Computed values

Q: What does PBE0 give for a N vacancy defect neighboring B at the Si position in β-Si3N4 (remark: B_Si–v_N(-2) has rearranged away from the named sites)?
A: The binding energy (positive if they attract) (B_Si(-1) + v_N(-1) → B_Si–v_N(-2)) is -0.66 eV.

Task: estimate the r2SCAN result for LaY3V4O16 (C222, no. 21) (remark: signs depend on the cell's orientation).
Answer: second-harmonic coefficient (d14) 0.28 pm/V

Task: estimate the r2SCAN+SOC result for Cr2CoNi9 (P4/mmm, no. 123).
Answer: spin magnetisation 1.12 T

Q: What does r2SCAN give for TiGe (Cmcm, no. 63)?
A: The resistivity at 300 K (a) is 41 μΩ cm, the resistivity at 300 K (b) is 42 μΩ cm and the resistivity at 300 K (c) is 35 μΩ cm.
In the lab, TiGe (Pnma) shows a resistivity of 152.2 μΩ cm (298 K).

Task: estimate the r2SCANh result for Si19Te8 (R3c).
Answer: net magnetic moment 0.0 μB per atom

Q: What does r2SCAN give for MnCo3 (P6_3/mmc, no. 194) (with the lattice vectors of WCo3)?
A: The density of states within about 0.2 eV of the Fermi level is 1.012 states/eV per atom, the spin polarisation near the Fermi level is -70.83 % and the largest spin moment on one atom is 3.449 μB.
Measurements on unstrained Co0.75Mn0.25 (alloy, Fm-3m) find an ordered moment of 0.6 μB (for Co, average moment).

Q: What does r2SCAN+D3(BJ) give for TeAsCl (P6_3mc, no. 186) (+1.2% [1-100] uniaxial strain)?
A: The lowest optical phonon at the zone centre (negative if imaginary) is 24.48 cm⁻¹.

Q: What does r2SCAN give for SrNi2As2 (I4/mmm, no. 139) (+3% equibiaxial strain in (100))?
A: The lowest optical phonon at the zone centre (negative if imaginary) is -38.98 cm⁻¹.

Task: estimate the r2SCAN result for Ba3ScIrO6 (R-3c, no. 167) (at a temperature of 300 K).
Answer: frequency below which heat is carried (50%) 65 cm-1 and frequency below which heat is carried (90%) 169 cm-1

Q: What does HSE06 give for KAg4Hg3F12 (Im-3, no. 204)?
A: The sizes of the largest moments within atomic spheres (Ag) is 0.17 μB.

Q: What does r2SCAN give for Ru2PdPt8 (C2/m)?
A: The elastic constant (C46) is -1.5 GPa.

Task: estimate the r2SCAN result for Zr at the Sn position in chalcopyrite ZnSnP2 (I-42d, no. 122) (1 of 8 replaced).
Answer: calculated widest gap near the Fermi level 1.223 eV and calculated gap between filled and empty levels 1.223 eV
When ZnSnP2 (chalcopyrite, I-42d) is measured, the band gap is 1.45 eV (300 K, direct, undoped).

Q: What does rVV10 give for InVO4 (Cmcm, no. 63)?
A: The isotropic shear modulus is 40.1 GPa, the isotropic Young's modulus is 103 GPa, the isotropic Poisson's ratio is 0.279, the elastic constant C11 is 192 GPa, the elastic constant C12 is 61.1 GPa and the elastic constant C13 is 68.9 GPa.

Q: What does r2SCAN with HSE06 band edges give for As at the S position in RuPS (P2_1/c, no. 14) (under the most favorable growth conditions for the defect)?
A: The formation energy with Fermi level at valence band top (charge +1) is 0.49 eV and the formation energy with Fermi level at valence band top (charge -1) is 1.40 eV.

Task: estimate the r2SCAN result for Co7Ir3 (Amm2).
Answer: formation energy 0.1 eV per atom

Task: estimate the r2SCAN result for Y2Ag3Ga (Pmm2, no. 25).
Answer: interband ε2 (0.5 eV) 87, interband ε2 (0.75 eV) 50, interband ε2 (1 eV) 31, interband ε2 (1.25 eV) 22, interband ε2 (1.5 eV) 19 and interband ε2 (2 eV) 12